Simulation summary

With r2SCAN-L, we obtain for PtSiS (Pca21) (under 10 GPa pressure) a volume per atom of 16 A^3/atom.
With r2SCAN meta-GGA, we obtain for Mg3TeSe2 (P-3m1) a volume per atom of 22 A^3/atom.
In the lab, CsCdCl3 (Pm-3m) shows a volume of 28.12 Å³/atom (diffraction). Calculations on cubic cesium cadmium trichloride with DFT-LDA yield a volume per atom of 27 A^3/atom.
With DFT (PBEsol), we obtain for Cd2Mg2STe3 (Pmm2) a volume per atom of 31 A^3/atom.
With r2SCAN+rVV10, we obtain for the thallium bismuth plutonium telluride Tl3BiPu2Te6 (C2/m) a volume per atom of 35 A^3/atom.
Calculations on Sr3ZnAl3 (C2/m) with r2SCAN meta-GGA yield a volume per atom of 29 A^3/atom.
When SrMoO4 (I41/a) is measured, the volume is 14.64 Å³/atom (298 K, diffraction). With r2SCAN meta-GGA, we obtain for strontium molybdate(VI) (I41/amd) a volume per atom of 17 A^3/atom.
With MS-B86bl, we obtain for the calcium aluminum selenide Ca2Al2Se5 (Ima2) a volume per atom of 25 A^3/atom.
Calculations on the zirconium niobium palladium antimonide ZrNbPd12Sb2 (I4/mmm) (under uniaxial strain of -0.8% in the [100] direction) with PET-OMat-S (machine-learned potential) yield a volume per atom of 16 A^3/atom.
Calculations on the lithium indium zirconium selenide LiInZrSe3 (Cmcm) with r2SCAN meta-GGA yield a volume per atom of 25 A^3/atom.
Calculations on MgAl2TiO6 (R-3) with PET-OMat-S (machine-learned potential) yield a volume per atom of 11 A^3/atom.
Calculations on the sodium gold telluride NaAuTe2 (C2/m) (under biaxial strain of -1% in the (001) plane) with PET-OMat-S (machine-learned potential) yield a volume per atom of 33 A^3/atom.
With r2SCAN+D4, we obtain for TiW5 intermetallic (Cmmm) a volume per atom of 16 A^3/atom.
Calculations on NbRu7 intermetallic (Cmm2) with GFN1-xTB (tight binding) yield a volume per atom of 14 A^3/atom.
Calculations on the potassium cadmium bromide KCdBr3 (C2/c) with r2SCAN+rVV10 yield a volume per atom of 31 A^3/atom.
With r2SCAN meta-GGA, we obtain for the scandium platinum carbide Sc3PtC4 (Immm) a volume per atom of 12 A^3/atom.
With r2SCAN meta-GGA, we obtain for TiTaNi6 (P-6m2) a volume per atom of 12 A^3/atom.
With BEEF-vdW, we obtain for VCd3 (Pm-3m) (-1.5% uniaxial strain along [110]) (remark: not the ground state) a volume per atom of 21 A^3/atom.
Calculations on the magnesium lead selenide MgPbSe2 (P-3m1) with HSE06 hybrid DFT yield a volume per atom of 25 A^3/atom.
In experiments on C7H8O3 (P-1), the volume is 9.56 Å³/atom (293 K, diffraction). Calculations on C7H8O3 (P-1) with r2SCAN+rVV10 yield a volume per atom of 9 A^3/atom.
With r2SCAN meta-GGA, we obtain for Mg2Zn2Ga intermetallic (Immm) a volume per atom of 18 A^3/atom.
With LAK, we obtain for Ga2Al3As4Sb (Imm2) a volume per atom of 25 A^3/atom.
With r2SCAN+U, we obtain for the barium neptunium tantalum oxide Ba4NpTa3O12 (Im-3m) a volume per atom of 15 A^3/atom.
Calculations on V16PSe15 (Cm) with r2SCAN meta-GGA yield a volume per atom of 18 A^3/atom.